Task: estimate the GGA-PBEsol result for K2OsBr6 (Fm-3m) (-2% strain applied along the [111] axis).
Answer: mean atomic volume 29.2 Å³/atom
As measured, unstrained K2OsBr6 (Fm-3m) has a volume of 30.35 Å³/atom (diffraction).